DFT results

With PBEsol, we obtain for Li₂CN₂ (dilithium cyanamide) (space group I4/mmm) (under biaxial strain of +3% in the (001) plane, other dimensions fixed) a direction-averaged hole mass m_h (harmonic mean) of 1.162 m0, a strain energy of 5.293 meV atom⁻¹ and an average in-plane stress (tensile positive) of 2.507 GPa.
With r2SCAN+rVV10, we obtain for CdGeP2S6 (space group Pc) an enthalpy of formation of -0.36 eV per atom.
With r²SCAN, we obtain for spinel Ti₂LiO₄ (space group Fd3̄m) a V/N of 10.5 Å³ per atom. In experiments on it, the volume is 10.55 Å³/atom (diffraction).
Calculations on W₂In₃Li₃O₁₂ (space group R3) with r²SCAN yield a high-frequency dielectric constant of 4.54, a frequency of the softest optical mode at the Brillouin-zone center of 96 cm^-1 and a highest Γ-point phonon frequency including LO–TO splitting of 884 cm^-1.